Simulation summary

Within r2SCAN, harmonic, at constant volume, monoclinic NiMgPr2O6 (P2_1/c, monoclinic) (element: Ni) is found to have a CV(298 K) from r2SCAN harmonic phonons of 191 J/(mol K).

Within DFT (r2SCAN), triclinic Ni7CoSi8 (P-1, triclinic) is found to have a heat capacity at constant volume (50 K) of 38 J/(mol K), a heat capacity at constant volume (100 K) of 150 J/(mol K), a heat capacity at constant volume (200 K) of 293 J/(mol K), a heat capacity at constant volume (298 K) of 344 J/(mol K), a heat capacity at constant volume (600 K) of 384 J/(mol K) and a heat capacity at constant volume (1000 K) of 394 J/(mol K).

Within DFT (r2SCAN), tetragonal AlGaAg2S4 (I-4, tetragonal) is found to have a heat capacity at constant volume (50 K) of 60.0 J/(mol K), a heat capacity at constant volume (100 K) of 107.2 J/(mol K), a heat capacity at constant volume (200 K) of 159.2 J/(mol K), a heat capacity at constant volume (298 K) of 178.4 J/(mol K), a heat capacity at constant volume (600 K) of 193.6 J/(mol K) and a heat capacity at constant volume (1000 K) of 197.6 J/(mol K).

Within DFT (r2SCAN), Ca2Ni4Ge3 (Cmce) is found to have an E_above_hull of 108 meV per atom, a cohesive energy (E_coh) of 4.23 eV atom⁻¹, a total density of states (TDOS) at EF of 0.54 per eV per atom, a bare Sommerfeld coefficient of 11.52 mJ/(mol K²) and a mass density of 6.37 g/cm³.

Within DFT (r2SCAN), monoclinic Sn2Pd8Sb (C2/m, monoclinic) is found to have an E_above_hull of 42 meV per atom, a cohesive energy (E_coh) of 4.25 eV atom⁻¹, a total density of states (TDOS) at EF of 0.39 per eV per atom, a bare Sommerfeld coefficient of 10.2 mJ/(mol K²), a mass density of 10.97 g/cm³ and a SOC-corrected formation energy of -0.440 eV atom⁻¹.

a-Se0.93Ge0.07 was studied in r2SCAN+rVV10 (remark: a learned potential made the glass), where its S_vib at T = 300 K equals 5.28 k_B per atom and its zero-point energy (ZPE) equals 25.1 meV per atom.

Within PBEsol+DMFT, rutile-type RuO2 is found to have a Sommerfeld parameter γ of 13.749 mJ/(mol K²). Experimentally, RuO2 (P42/mnm) has a Sommerfeld coefficient of 5.13 mJ/(mol K²) (from 1.1 to 10 K, from the heat capacity, on a single crystal).

Ca5Cu2Ga (I4/mcm) was studied in DFT (r2SCAN), where its E_above_hull equals 6 meV per atom, its cohesive energy (E_coh) equals 2.84 eV atom⁻¹, its total density of states (TDOS) at EF equals 0.56 per eV per atom, its bare Sommerfeld coefficient equals 10.64 mJ/(mol K²) and its mass density equals 3.01 g/cm³.